First-principles data

L12 ScPd3 (Pm-3m, no. 221) / GGA-PBEsol / density 9.867 g/cm³ / mean distance to the nearest neighbour 2.788 Å / lattice constant a 3.943 Å / mean distance from the Sc site to its 12 nearest neighbours 2.788 Å [experiment: a = 3.958 Å (diffraction)]
Pt6Al2Si (P-62m, no. 189) / r²SCAN / density 15.60 g/cm³ / cohesive energy 5.86 eV/atom / states at Fermi level 0.39 per eV per atom
CoVO4 (Cmcm, no. 63) / r²SCAN+U / density 4.52 g/cm³
YCo4P3 (P4/mmm, no. 123) / GGA-PBE / density 6.73 g/cm³ / cohesive energy 5.19 eV/atom / states at Fermi level 0.66 per eV per atom
InAl2N3 (I-4m2, no. 119) / GGA-PBEsol / density 4.872 g/cm³ / mean distance to the nearest neighbour 1.947 Å / lattice constant a 3.233 Å / lattice constant c 13.74 Å / mean distance from the In site to its 4 nearest neighbours 2.131 Å
Sc2FeRh5B2 (P4/mbm, no. 127) / r²SCAN / density 8.65 g/cm³ / energy above competing phases -52 meV/atom / cohesive energy 6.04 eV/atom / states at Fermi level 0.27 per eV per atom
FeMo2O7 (P-1) / r²SCAN+U / density 3.11 g/cm³
K4BeAs2 (R-3m) / r²SCAN+rVV10 / density 2.22 g/cm³ / energy above competing phases -48 meV/atom / cohesive energy 2.51 eV/atom
MgAl2Ge2 (P-3m1, no. 164) / GGA-PBEsol / density 3.81 g/cm³ / states at Fermi level 0.20 per eV per atom
Ca3LaBi3 (R3c, no. 161) / r²SCAN+rVV10 / density 6.46 g/cm³ / energy above competing phases -19 meV/atom / cohesive energy 3.79 eV/atom
Li3IrAl2 (P4/mmm, no. 123) / r²SCAN / density 4.60 g/cm³ / energy above competing phases 131 meV/atom / cohesive energy 3.56 eV/atom / states at Fermi level 0.28 per eV per atom
tetragonal spinel MnV2O4 (I41/a, no. 88) / r²SCAN+U / density 4.72 g/cm³ / energy above competing phases -65 meV/atom [experiment: MnV2O4 (cubic spinel, Fd-3m): density 4.76 g/cm³ (pycnometry)]
CuTe2Br (P21/c) / r²SCAN+D4 / density 5.66 g/cm³ / energy above competing phases -40 meV/atom
MgCr3HfN5 (Cm) / r²SCAN / density 7.31 g/cm³ / energy above competing phases 19 meV/atom / cohesive energy 5.42 eV/atom
ScCoAl5 (P4/mmm, no. 123) / GGA-PBEsol / density 3.58 g/cm³ / states at Fermi level 0.33 per eV per atom
Tb3SnN (Pm-3m, no. 221) / r²SCAN / density 9.12 g/cm³ / states at Fermi level 0.51 per eV per atom
Cu3S2 (P-421m, no. 113) / GGA-PBEsol / density 5.69 g/cm³ / states at Fermi level 1.17 per eV per atom
Ba11Ta4V4O31 (R-3m) / r²SCAN / density 6.22 g/cm³ / energy above competing phases 33 meV/atom / cohesive energy 6.39 eV/atom
Th2ZrS6 (P-62m, no. 189) / r²SCAN / density 6.63 g/cm³ / energy above competing phases 70 meV/atom / cohesive energy 5.98 eV/atom
PtPoO4 (C2/c, no. 15) / r²SCAN+rVV10 / density 10.95 g/cm³ / energy above competing phases 5 meV/atom / cohesive energy 4.24 eV/atom
Na2CaSbH (P4/mmm, no. 123) / r²SCAN+rVV10 / density 3.25 g/cm³ / energy above competing phases 13 meV/atom / cohesive energy 2.64 eV/atom
NaSbN2 (I41/amd) / r²SCAN / density 5.92 g/cm³ / cohesive energy 3.08 eV/atom
Cs2MnSnTe4 (Fddd, no. 70) / GGA-PBE / density 4.46 g/cm³ / energy above competing phases 10 meV/atom / cohesive energy 2.88 eV/atom
LuRu3B2 (P6/mmm, no. 191) / r²SCAN / density 10.75 g/cm³ / states at Fermi level 0.57 per eV per atom
Mn4Ni3As4 (P-43m, no. 215) / r²SCAN / density 6.84 g/cm³ / energy above competing phases -11 meV/atom / cohesive energy 3.92 eV/atom / states at Fermi level 0.32 per eV per atom
PdSnF6 (R-3, no. 148) / r²SCAN / density 4.99 g/cm³ / energy above competing phases -59 meV/atom / cohesive energy 3.81 eV/atom
Hg3Te2Br2 (I213, no. 199) / r²SCAN+rVV10 / density 7.69 g/cm³ / energy above competing phases -57 meV/atom / cohesive energy 1.87 eV/atom [experiment: density 7.59 g/cm³ (cubic, calculated from X-ray cell)]
CaIn2Bi2 (P63/mmc) / r²SCAN+rVV10 / density 6.77 g/cm³ / energy above competing phases 2 meV/atom / cohesive energy 2.94 eV/atom / states at Fermi level 0.05 per eV per atom
Ta3BeB5 (P-62m, no. 189) / r²SCAN / density 11.98 g/cm³ / cohesive energy 7.24 eV/atom / states at Fermi level 0.20 per eV per atom
BaSrPb (F-43m, no. 216) / r²SCAN / density 5.04 g/cm³ / energy above competing phases 71 meV/atom / cohesive energy 2.90 eV/atom
MnNiSb2 (P-3m1, no. 164) / r²SCAN+rVV10 / density 7.81 g/cm³ / energy above competing phases 64 meV/atom / cohesive energy 3.71 eV/atom / states at Fermi level 0.57 per eV per atom
AcIrGaSn2 (I4mm, no. 107) / r²SCAN / density 10.03 g/cm³ / energy above competing phases -36 meV/atom / cohesive energy 4.71 eV/atom / states at Fermi level 0.27 per eV per atom